Computed values

NbSn₂ScO₆ (R3m) by DFT-HSE06 -> calculated band gap 3.23 eV
CsCl-type CsI by DFT (LDA) -> longitudinal speed of sound in a polycrystal 2.453 km/s, transverse speed of sound in a polycrystal 1.412 km/s, elastic Debye temperature 133.7 K [experiment: longitudinal speed of sound 2.212 km/s (CsCl structure, polycrystal, derived from elastic constants and density, VRH average), transverse speed of sound 1.276 km/s (CsCl type, 286 K, Hill average from single-crystal constants, ultrasonic pulse), Debye temperature 101 K (CsCl type, 298 K, diffraction, X-ray Debye-Waller factors)]
AlIn₄AsP₄ (Cm), point defect Al_P⁰ (site 1 of 4), 30-atom cell, from the pure elements by DFT (LDA) (remark: doubtful: it includes the strain energy of another functional's geometry) -> formation energy 2.87 eV
TiHfS₄, point defect Hf_Ti⁰ in a sheet, 36-atom cell by optB86b-vdW -> ionization potential 6.25 eV
SiB₆ (R-3m) by DFT-r2SCAN -> width of the hyperbolic range of photon energy 0.30 eV, chroma C* 17, lightness L* 59, redness a* 0.00, yellowness b* 17, least plasma energy over polarisations 1.34 eV
Al₂CuAg (R3m) by MACE-MPA-0 (machine-learned potential) (remark: without LO-TO splitting) -> highest zone-center phonon 285 cm-1
Sn₂Mn (I4/mcm), (101) surface, 10.3 Å film by DFT-r2SCAN -> density of states within about 0.2 eV of the Fermi level 0.580 states/eV per atom, spin polarisation near the Fermi level -32.00 %, largest spin moment on one atom 3.472 μB
hexagonal close-packed Na by DFT-PBE -> resistivity times mean free path, ρλ (in the basal plane) 14.08 10⁻¹⁶ Ω m², resistivity times mean free path, ρλ (along c) 14.03 10⁻¹⁶ Ω m²
graphite (C) (P6₃/mmc), at 4 GPa by rev-vdW-DF2 -> lattice constant a 2.457 Å, lattice constant c 6.169 Å, density 2.473 g/cm³, mean distance to the nearest neighbour 1.419 Å, shortest distance from C to its first shell of neighbours 1.419 Å, longest distance from C to its first shell of neighbours 1.419 Å [experiment: C (graphite, P63/mmc) at ambient pressure: a = 2.46, c = 6.74 Å; C (hex, P63/mmc) at ambient pressure: density 2.26 g/cm³]
zinc-blende GaSb (F-43m) by HSE06 with spin-orbit coupling -> inversion energy by HSE06 (negative if inverted) 0.64 eV, spin-orbit splitting of the valence top by HSE06 0.78 eV, height of the fourfold level over the branch point by HSE06 0.18 eV
NpHfC2 (Fm-3m) by r2SCAN+rVV10 -> calculated band gap 0.00 eV
MnKO₂ (P2₁/m) by r2SCAN+U+rVV10 -> density 3.99 g/cm³, energy above competing phases 7 meV/atom
RbAsF6 (R-3m) by r2SCAN+rVV10 -> volume 14.7 Å³/atom
NiSi₅P₄ (I-4) by DFT-HSE06 -> calculated band gap 0.74 eV
cubic In₂CdS₄ by DFT-PBE -> volume 23.8 Å³/atom [experiment: volume 22.48 Å³/atom (diffraction)]
Ga₂PdPt (P4/mmm) by AM05 -> calculated band gap 0.00 eV
Nb₂SeS₃Br₄ (Cm), two-dimensional crystal, 3 layers by r2SCAN+D3(BJ) -> cleavage energy 0.27 J/m2
hcp Cd (P6₃/mmc) by DFT-PBE -> volume 22.7 Å³/atom [experiment: volume 21.59 Å³/atom (diffraction)]
GaAs: GaAs with 3 As removed, in charge state −1, structure 77fd20 by DFT-r2SCAN -> energy from the start -0.43 eV
NbAgCs₂Se₄ (I-4) by r2SCAN+rVV10 -> density 4.64 g/cm³, energy above competing phases 101 meV/atom, cohesive energy 3.81 eV/atom
GaBP₂ (P3m1) by DFT-PBEsol (remark: doubtful: the gap is so narrow that the bands may be inverted) -> hole mass (harmonic mean over directions) 0.324 m_e
Cs2Be2O3 (R-3m) by r2SCAN+rVV10 -> volume 18.4 Å³/atom
BN (Fmm2) by vdW-DF-cx -> density 2.32 g/cm³, energy above competing phases 44 meV/atom [experiment: BN (cubic, F-43m): density 3.47 g/cm³ (298 K)]
Fe2TiSb (Fm-3m), double counting: fixed, kelvin: 600 by PBEsol+DMFT at 600 K with a fixed double counting, paramagnetic -> paramagnet's gap by DMFT 0.0 eV, mass enhancement by DMFT 2.6, electronic heat capacity coefficient γ by DMFT, per formula unit 55.1 mJ/(mol K²), paramagnet's largest lasting local moment along one axis by DMFT 0.8 μB, largest instantaneous local moment along one axis by DMFT 1.81 μB
Ba2SrTeO6 (I4/m) by DFT-r2SCAN -> formation energy -2.56 eV/atom
RuWN (P4/nmm) by DFT-PBE -> formation energy -0.03 eV/atom
BiSr₃NaO₆ (R-3c) by DFT-r2SCAN -> calculated least direct gap 2.71 eV
Fe₂BaS₃ (Cmcm) by DFT-r2SCAN -> magnetic moment 0.00 μB/atom
La₃As₂O₈N₃ (P1) by r2SCAN+rVV10 -> magnetic moment 0.00 μB/atom
InCuPt₂ (P4/mmm) by MACE-MPA-0 (machine-learned potential) -> lowest optical phonon at the zone centre (negative if imaginary) 88.75 cm⁻¹
TiHf₂N₃ (I4/mmm) by DFT-PBEsol -> density of states within about 0.2 eV of the Fermi level 0.333 states/eV per atom, shear modulus (Hill average) 173.2 GPa, Young's modulus (Hill average) 432.1 GPa, elastic constant C11 528.2 GPa, elastic constant C12 226.1 GPa, elastic constant C13 119.5 GPa
YLaS₃ (Pnma) by r2SCAN+rVV10 -> formation energy -2.48 eV/atom